Simulation summary

Task: estimate the r2SCAN meta-GGA result for Sn$_{2}$Cu$_{4}$Zr$_{3}$ in P-62m, #189.
Answer: K$_{0}$ 126 GPa

Task: estimate the r2SCAN meta-GGA result for ZrGeF$_{6}$ in Fm-3m, #225.
Answer: frequency of the strongest IR mode 386 1/cm, intensity of the strongest IR band 3060 km/mol, infrared intensity sum 5213 km/mol and maximum polar-mode LO frequency ω$_{LO}$ 589 1/cm

Q: What does r2SCAN meta-GGA give for SrSiAsP in I2$_{1}$2$_{1}$2$_{1}$, #24?
A: The ε$_{∞}$ (isotropic average) is 8.915 and the static refractive index n(0) averaged over directions is 2.986.

Q: What does r2SCAN meta-GGA give for Ir$_{2}$Rh$_{3}$ in P2$_{1}$/m, #11?
A: The R(450 nm) is 77 %, the R(550 nm) is 80 %, the R(633 nm) is 80 % and the R(650 nm) is 80 %.

Q: What does HSE06 hybrid DFT give for CsLaCdTe3 in Cmcm?
A: The calculated E$_{g}$ is 2.5 eV.

Q: What does r2SCAN+U give for SrV13O18 in P1?
A: The electron effective mass along c is 5.4 m0.

Q: What does DFT (PBEsol) give for GaYSc$_{2}$N$_{4}$ in C2/m, #12 (remark: doubtful)?
A: The ε$_{∞}$ (isotropic average) is 10.23 and the static refractive index n(0) averaged over directions is 3.198.

Q: What does r2SCAN+rVV10 with HSE06 band edges give for Fm-3m Al(110) on C2 BaTi2O5(10-1) (remark: this method failed a lab check: a barrier's change between two metals on one substrate)?
A: The φ$_{Bn}$ is 0.243 eV and the φ$_{Bp}$ is 3.33 eV.

Task: estimate the r2SCAN meta-GGA result for Al$_{2}$Zn$_{5}$S$_{8}$ in I-4m2, #119.
Answer: average electron effective mass 0.25 m0

Q: What does r2SCAN meta-GGA give for NaK$_{5}$F$_{6}$ in C2/m, #12?
A: The average electron effective mass is 0.56 m0.

Task: estimate the r2SCAN with HSE06 band edges result for interstitial Se in rock-salt MgSe in Fm-3m.
Answer: number of unpaired spins in charge state +2 0.00, number of unpaired spins in charge state +1 1 and number of unpaired spins in charge state 0 0.00

Q: What does r2SCAN+rVV10 give for Tl2HgPdCl6 in C2/m?
A: The average electron effective mass is 1.70 m0.

Task: estimate the r2SCAN + SOC result for SrIn2P2 in P63/mmc (remark: The undoped crystal's own electrons and holes change the coefficient by 10 μV/K or more up to 10¹⁸ per cm³ at 900 K, and the second set's often at heavier doping and lower temperature too. Those values hang on the gap, and on giving electrons and holes the same relaxation time. r2SCAN usually makes a gap too narrow. HSE06 gives these bands a gap of 1.03 eV).
Answer: intrinsic thermopower at 600 K with a scattering rate proportional to the density of states -364 μV/K

Task: estimate the r2SCAN meta-GGA result for CoNbTi$_{2}$Si$_{4}$ in Pmmm, #47.
Answer: mean atomic volume 14 Å3/atom

Q: What does r2SCAN shifted to the HSE06 gap give for Ga$_{3}$AmB$_{4}$O$_{12}$ in C2, #5?
A: The refractive index at 589 nm in a direction 57° from the a axis is 1.73, the refractive index at 589 nm nearly normal to the ac plane is 1.79 and the principal index of refraction at λ = 589 nm with vibration direction 33° from c is 1.79.

Q: What does r2SCAN meta-GGA give for InAu$_{8}$Pd$_{2}$ in C2/m, #12?
A: The R(450 nm) is 52 %, the R(550 nm) is 59 %, the R(633 nm) is 64 % and the R(650 nm) is 65 %.

Task: estimate the r2SCAN meta-GGA result for Ru$_{4}$ZrY in F-43m, #216.
Answer: plasma frequency 2.83 eV, v$_{F}$,rms 3.25 ×10⁵ m/s and λ × ρ$_{0}$ 21.7 ×10⁻¹⁶ Ω m²

Q: What does DFT-LDA give for WVNbTi in F-43m, #216?
A: The density of electronic states g(E) within roughly 0.2 eV on either side of the Fermi level is 1.568 states/eV per atom and the average band velocity magnitude at E$_{F}$ is 4.052 10⁵ m/s.

Q: What does r2SCAN+rVV10 give for K4La3UTe8 in R-3m?
A: The magnetization M is 0.2 μB/atom.

Task: estimate the DFT (PBEsol) result for MnInCaF$_{6}$ in P312, #149.
Answer: degree of spin polarisation around E$_{F}$ 100 % and largest local spin magnetic moment μ$_{spin}$ 3.527 Bohr magnetons

Task: estimate the HSE06 hybrid DFT result for Ca$_{2}$SeH$_{2}$ in I4/mmm, #139.
Answer: E$_{form}$ -1.2 eV per atom

Task: estimate the WC result for InF3 in R-3c.
Answer: average electron effective mass 0.50 m0

Task: estimate the r2SCAN meta-GGA result for HfPd5Zn4 in P4/mmm (remark: elastically unstable).
Answer: mass density 11 g/cm^3

Task: estimate the r2SCAN with HSE06 band edges result for interstitial H in HoAl3(BO3)4 in R32 (remark: further charges may be stable; 4f levels left out).
Answer: (-1/+1) transition level above the valence band 4.57 eV and (-1/+1) transition level below the conduction band 2.96 eV

Q: What does r2SCAN meta-GGA give for C15 uranium dialuminide?
A: The Re ε$_{r}$ at 633 nm wavelength is -3.4 and the imaginary relative permittivity (2nk) at 633 nm is 25.

Q: What does r2SCAN meta-GGA give for potassium chromate in Pnma, #62?
A: The a-axis lattice constant is 7.632 Å, the b-axis lattice constant is 5.857 Å and the c-axis length is 10.349 Å.
As measured, it has a = 7.663, b = 5.922, c = 10.388 Å (diffraction, on the paper's own axes).

Q: What does r2SCAN meta-GGA give for wurtsalt ZnZrN2 in P3m1?
A: The highest linear electro-optical (Pockels) coefficient is 3.20 pm/V, the maximum electro-optic figure of merit n³r is 74.4 pm/V and the maximum electro-optic figure of merit n³r/ε (ε along the field) is 2.19 pm/V.

Task: estimate the r2SCAN meta-GGA result for NiCu$_{2}$Te$_{4}$ in Imma, #74.
Answer: Cu 3d PDOS at E$_{F}$ (states/eV/Cu atom) 0.27, Ni 3d PDOS at E$_{F}$ (states/eV/Ni atom) 0.65, Te 5s PDOS at E$_{F}$ (states/eV/Te atom) 0.026 and Te 5p PDOS at E$_{F}$ (states/eV/Te atom) 0.74

Task: estimate the r2SCAN meta-GGA result for AlPd$_{4}$La in Cmmm, #65.
Answer: 5d orbital population per La atom (occupied states) 1.9, E$_{F}$-referenced center of mass of the occupied La 5d partial DOS -2.97 eV, 4f orbital population per La atom (occupied states) 0.2, E$_{F}$-referenced center of mass of the occupied La 4f partial DOS -2.42 eV, 4d orbital population per Pd atom (occupied states) 9.3 and E$_{F}$-referenced center of mass of the occupied Pd 4d partial DOS -3.17 eV

Q: What does r2SCAN meta-GGA give for GaNi$_{4}$FeMnSi in P4mm, #99 (superlattice with a 2 + 2 repeat) (remark: doubtful: it relaxed to a cell whose proportions differ from the given one's by over 8%)?
A: The E$_{form}$ is -0.4 eV per atom.

Q: What does r2SCAN meta-GGA give for β-gadolinium molybdate in P-42$_{1}$m, #113?
A: The principal EFG component V$_{zz}$ at the Gd site is -10.5 ×10²¹ V/m², the η$_{Q}$(Gd) is 0.02, the absolute value of eQV_zz/h at the gadolinium nucleus is 321 MHz and the highest zero-field quadrupole resonance frequency of the Gd nuclei is 161 MHz.

Q: What does r2SCAN + SOC give for SnMgRb$_{2}$ in Cmcm, #63?
A: The valence-band spin splitting is 0.00 meV, the linear spin-splitting coefficient for holes is 0.00 eV Å, the spin splitting of the conduction band is 0.00 meV and the spin-splitting coefficient α for conduction electrons is 0.00 eV Å.